When ramsdellite TiO$_{2}$ (+2.4% biaxial (100) strain at constant perpendicular cell length) is calculated with GGA-PBEsol, the lowest ω$_{opt}$(Γ) (< 0 if imaginary) is 37.91 cm^-1, the direction-averaged optical dielectric constant is 6.262 and the directionally averaged long-wavelength refractive index is 2.502. Experimentally, unstrained TiO2 (P42/mnm) has an electronic permittivity of 6.34 (average over crystal directions). Experimentally, unstrained TiO2 (anatase, I41/amd) has a refractive index of 2.56 (single crystal, at 589 nm, natural mineral). When tetragonal Ba$_{2}$ZnN$_{2}$ (101) on tetragonal PbTiO$_{3}$ (100) is calculated with r2SCAN+rVV10, the work of separation is 1.67 J m⁻², the shortest interatomic distance across the interface is 1.81 Å and the interface dipole barrier is -2.64 eV. When VFeRhGa (F-43m) is calculated with r²SCAN, the magnetic moment per atom is 0.00 Bohr magnetons per atom. When Cd$_{2}$Pb$_{2}$S$_{3}$Te (Pm) is calculated with SevenNet-0 (machine-learned potential), the G$_{H}$ is 6.90 GPa, the VRH-averaged elastic modulus E is 19.28 GPa, the ν (Hill average) is 0.396, the speed of sound (longitudinal, polycrystalline) is 2.663 km s⁻¹, the S-wave velocity of the polycrystalline material is 1.104 km s⁻¹ and the Debye temperature from elastic constants is 117.6 K. We ran HSE06+SOC on electrons in chalcopyrite CdGeP2 (I-42d) and found that its thermopower S with 1e+18 carriers/cm³ at 300 K is -221 uV/K, its thermopower S with 1e+19 carriers/cm³ at 300 K is -78 uV/K and its thermopower S with 1e+20 carriers/cm³ at 300 K is -94 uV/K. When MoRbCl$_{6}$ (C2/c) is calculated with r2SCAN+U+rVV10, the mean-field transition temperature T$_{MF}$ is 4.2 K, the θ$_{CW}$ is 4.2 K, the magnon band width is 5.7 meV, the stiffness constant D in the magnon dispersion E = Dq² is 4.6 meV Å² and the exchange stiffness is 0.01 pJ/m. We ran r2SCAN+rVV10 on P-Ti$_{3}$AlC (100) on cubic InAs (110) and found that its shortest interatomic distance across the interface is 2.43 Å and its interface dipole barrier is -0.20 eV. We ran r2SCAN+rVV10 on ZnCa$_{2}$Sb$_{2}$ (Pm) and found that its mass per unit volume is 4.74 g/cm^3, its energy relative to competing phases is 0 meV per atom and its E$_{coh}$ is 3.29 eV per atom. When Sn$_{3}$Ti$_{5}$S (P6$_{3}$/mcm) is calculated with r²SCAN, the S 3p electron count per atom (filled states) is 4.5 and the mean energy of the filled sulfur 3p states measured from the Fermi level is -5.86 eV. We ran GGA-PBEsol on the (103) facet of Al$_{3}$GeP$_{2}$ (I$\bar{4}$m2) and found that its specific surface energy is 0.95 J m⁻². When TlV$_{3}$O$_{12}$Se$_{2}$ (P6$_{3}$) is calculated with r2SCAN+rVV10 shifted to the HSE06 gap, the E$_{onset}$ (direct absorption, α = 1/μm) is 4.04 eV, the theoretical optical absorption onset relative to E$_{g}$ is 0.09 eV, the E$_{onset}$ (direct absorption, α = 10/μm) is 4.36 eV, the direct optical absorption coefficient α at λ = 589 nm is 0.00 per μm and the ideal solar cell efficiency η (thickness L = 0.5 μm, direct absorption) is 0.0 %. We ran PBE0-1/3 on Zn$_{3}$Se$_{2}$Te (I$\bar{4}$m2) (uniaxial [100] strain of +3%, laterally clamped) and found that its theoretical lowest direct bandgap is 2.992 eV and its median ħω of optical transitions is 7.092 eV.